At the r2SCAN meta-GGA level, Ca3Th2UN6 (C2/m) shows a resistivity times mean free path along worst axis of 54.2 ×10⁻¹⁶ Ω m². Experimentally, CrOCl (Pmmn) has a bulk modulus of 29 GPa (orthorhombic FeOCl-type layered ambient phase, single crystal, single-crystal x-ray diffraction in diamond anvil cell). According to MS2, CrOCl (Pmmn) has a bulk modulus of 31 GPa. At the r²SCAN+rVV10 with HSE06 band edges level, a substitutional arsenic impurity at the selenium site in rhombohedral BiSe3Si (R-3) (in the growth environment that most promotes this defect) shows a formation energy with Fermi level at valence band top (charge +1) of 1.55 eV, a formation energy with Fermi level at valence band top (charge 0) of 0.78 eV and a formation energy with Fermi level at valence band top (charge -1) of 0.80 eV. At the DFT (PBEsol) level, hexagonal tungsten molybdenum chromium nitride W2MoCrN4 (P-6m2) shows a lowest optical phonon at the zone centre (negative if imaginary) of 80.31 cm⁻¹. At the r²SCAN+rVV10 level, C14H14Cl2CuN2O2 (P-1) shows a gap slope with pressure of -22.1 meV/GPa, a computed gap slope with log volume of 0.28 eV, a computed least direct gap slope with log volume of 0.18 eV and a hydrostatic bulk modulus of 12.5 GPa. According to r2SCAN meta-GGA, orthorhombic Sc-Co-Ir compound Sc6Co5Ir (Cmmm) has an elastic constant (C44) of 68.2 GPa, an elastic constant (C55) of 68.5 GPa and an elastic constant (C66) of 77.0 GPa. Experiment gives unstrained AlB2Mn2 (Cmmm) an ordered moment of 0.71 μB (for Mn, at 1.6 K, by neutron diffraction). According to BEEF-vdW, AlB2Mn2 MAB phase (biaxial ε∥ = +2%, (001) plane) has a density of states within about 0.2 eV of the Fermi level of 0.500 states/eV per atom, a spin polarisation near the Fermi level of 23.95 %, a largest spin moment on one atom of 0.467 μB, an energy relative to the unstrained cell of 11.41 meV/atom and a mean in-plane stress, positive in tension of 9.766 GPa. At the r²SCAN+rVV10 level, rhombohedral calcium rhenium bromide CaReBr6 (R-3) shows an energy above hull of 38 meV/atom, a cohesive energy of 3.46 eV/atom, a density of 5.04 g/cm³ and a formation energy with spin-orbit coupling of -1.059 eV/atom.